- La2NiCuC in P4/mmm: r2SCAN NN Ni–C separation 1.81 angstrom, NN La–C separation 2.67 angstrom, NN La–Cu separation 3.22 angstrom
- PbTe in P63/mmc, -2.4% biaxial strain in the (11-20) plane: revTPSS average volume per atom 34.1 A^3/atom; vs lab value: unstrained PbTe (Fm-3m): volume = 33.61 Å³/atom (298 K, diffraction)
- SrScIn in P6_3/mmc: r2SCAN ε″ (interband, 0.5 eV) 22, ε″ (interband, 0.75 eV) 36, ε″ (interband, 1 eV) 37, ε″ (interband, 1.25 eV) 41, ε″ (interband, 1.5 eV) 25, ε″ (interband, 2 eV) 14
- Ta2Co2Au in P4/mbm: r2SCAN d ln μ/d ln V of the magnetic moment μ 3.90, bulk modulus 212 GPa
- amorphous ZrO2–HfO2–SiO2 (73 mol% ZrO2, 19 mol% HfO2, 8 mol% SiO2): r²SCAN+rVV10 (remark: a learned potential made the glass) specific heat capacity in the harmonic approximation at 500 K 0.492 J/g·K, specific heat capacity in the harmonic approximation at 600 K 0.509 J/g·K
- zinc-blende indium monoantimonide, +1.2% axial strain in the [110] direction: GAM lowest zone-centre optic mode frequency (negative when imaginary) 151.8 cm-1
- Fr2RbH3 in I4/mmm: r²SCAN+rVV10 average volume per atom 30.7 A^3/atom
- Fe3TeO8 in P2, at T = 600 K: r²SCAN+U lattice contribution to the thermal conductivity parallel to a 5.4 W m⁻¹ K⁻¹, b-axis lattice thermal conductivity 4.4 W m⁻¹ K⁻¹, lattice thermal conductivity κl in the c direction 6.2 W m⁻¹ K⁻¹
- AmZr2F12 in C2/m: r2SCAN magnetic moment on the americium atom 4.57 μB
- Rh16Pt7Cu in Cm, dilute Cu solute: r2SCAN (remark: with the Cu on Rh) dopant heat of solution ΔH_sol -0.08 eV, E_sol(dopant) at the solubility limit 0.36 eV, ΔV per solute atom -1.7 Å^3, solute-vacancy binding energy 0.00 eV
- ScRuSn in P4/nmm: r2SCAN DOS(EF) (with SOC) 0.62 per eV per atom
- CrTa2O5N in P1: r²SCAN+U distance to the convex hull 45 meV/atom, density 8.33 g/cc, SOC-corrected formation energy -2.612 eV/atom
- Be2Ge2As3P in C2, p-type carriers: r²SCAN + SOC (remark: The undoped crystal's own electrons and holes change the coefficient by 10 μV/K or more up to 10¹⁸ per cm³ at 900 K, and the second set's often at heavier doping and lower temperature too. Those values hang on the gap, and on giving electrons and holes the same relaxation time. r2SCAN usually makes a gap too narrow. HSE06 gives these bands a gap of 1.24 eV) (PF/τ)_max (300 K, abs(S) ≥ 100 μV/K) 7.2 ×10¹⁰ W/(m K² s), (PF/τ)_max (600 K, abs(S) ≥ 100 μV/K) 30 ×10¹⁰ W/(m K² s)
- Co(10-10) (P6_3/mmc) on SrO(100) (Fm-3m): r²SCAN+rVV10 with HSE06 band edges (remark: this method failed a lab check: a barrier's change between two metals on one substrate) Schottky barrier to the conduction band 2.11 eV, Schottky barrier to the valence band 2.66 eV
- Al2GeSe in I-42d, at T = 600 K: r2SCAN lattice contribution to the thermal conductivity parallel to a 10 W m⁻¹ K⁻¹, b-axis lattice thermal conductivity 10 W m⁻¹ K⁻¹, lattice thermal conductivity κl in the c direction 9.9 W m⁻¹ K⁻¹
- AgCuHgGeS4 in I-4: HSE06 + SOC undoped electrical conductivity over relaxation time along the a axis at 600 K 0.00023 ×10¹⁸ per Ω m s, undoped electrical conductivity over relaxation time along the a axis at 900 K 0.013 ×10¹⁸ per Ω m s, c-axis electrical conductivity per relaxation time σ/τ of the undoped material at 600 K 0.00022 ×10¹⁸ per Ω m s, c-axis electrical conductivity per relaxation time σ/τ of the undoped material at 900 K 0.012 ×10¹⁸ per Ω m s